Crystal, Space group, Case, Method, Result, lab value
ZnAgAsO4, "I-4, tetragonal", conduction-band electrons, r2SCAN+SOC, Seebeck coefficient at 900 K (doping 1e+18 per cm³) -505 μV/K; Seebeck coefficient at 900 K (doping 1e+19 per cm³) -310 μV/K; Seebeck coefficient at 900 K (doping 1e+20 per cm³) -134 μV/K, -
HfBa2O4, "I4/mmm, tetragonal", -, r²SCAN, electronic permittivity by r2SCAN 4.07, -
AgCu4Sr2Sb3, "P-4m2, tetragonal", -, r²SCAN, colour CIELAB (L*) 71; colour CIELAB (a*) 8; colour CIELAB (b*) -3; colour CIELAB (C*) 8, -
ReTlF6, "R-3m, rhombohedral", -, r²SCAN, energy above hull 23 meV/atom; cohesive energy 4.17 eV/atom; density 6.16 g/cm³; formation energy with spin-orbit coupling -2.264 eV/atom, -
Ba3In2As4, C2/m, -, r2SCAN+rVV10, energy above hull 33 meV/atom; cohesive energy 3.74 eV/atom; density 5.57 g/cm³, -
ZnGe2Cl6, "C2/c, monoclinic", -, HSE06, calculated band gap 3.96 eV, -
Ga2Ag4Sr, "P42/mnm, tetragonal", -, r²SCAN, formation energy -0.21 eV per atom, -
AlB2-type MgB2, P6/mmm, -, revPBE+D3, formation energy -0.23 eV per atom, formation enthalpy = -55.66 kJ/mol (calorimetry)
BiCdO2I, P21/m, -, r2SCAN+rVV10, electron effective mass 0.55 electron masses, -
Cd3BeTe4, P-43m, "(100) surface, ending in half a plane of Cd over 2 Te", r2SCAN+rVV10, outer atoms move out from slab middle (Cd) -1.40 Å, -
Ag4Rb2S3, "C2/m, monoclinic", "Sr-on-Ag substitution (SrAg), site 4i at 0.48 0 0.87", r2SCAN with HSE06 band edges, transition level above valence band (+1/0) 0.92 eV; transition level below conduction band (+1/0) 0.02 eV, -
BiZnAu, "R-3m, rhombohedral", -, r2SCAN+rVV10, "electrons per atom (filled shells, Bi 6p) 3.4; band centre from the Fermi level (filled shells, Bi 6p) -2.79 eV", -